* trigonal SSe5Sn3 (P3m1, no. 156): TM calculated band gap 0.81 eV [measured: SSe5Sn3 (alloy, P-3m1): optical gap 1.41 eV (300 K, piezoreflectance)]
* monoclinic AsBr2Pb4Sb (P2/m, no. 10): r²SCAN atomic volume 32.5 A^3/atom